Calculated properties

With r2SCAN+rVV10, we obtain for Rb₂Ag₂UTe₄ (space group C2/m, no. 12) an energy above the hull (EAH) of 0.0 meV atom⁻¹, a cohesive energy of 3.58 eV/atom, a ρ of 6.33 g/cm³ and a SOC-corrected formation energy of -0.908 eV/atom.
With PET-OMat-S (machine-learned potential), we obtain for Tl₂SnCl₆ (space group Fm3̄m, no. 225) an average volume per atom of 30.0 Å³/atom. Experiment gives it a volume of 27.53 Å³/atom (diffraction).
Calculations on MgCd₅S₆ (space group Cm, no. 8) with HSE06 yield a mean bond length at the Cd site for 4-fold coordination of 2.547 Å and a mean bond length at the Mg site for 4-fold coordination of 2.461 Å.
With r2SCAN, we obtain for Sc₆Si₂SeS₃ (space group C2/m, no. 12) a ⟨q_Bader⟩(Sc) of 1.63 e, a ⟨q_Bader⟩(Si) of -1.88 e, a ⟨q_Bader⟩(Se) of -1.43 e and a ⟨q_Bader⟩(S) of -1.52 e.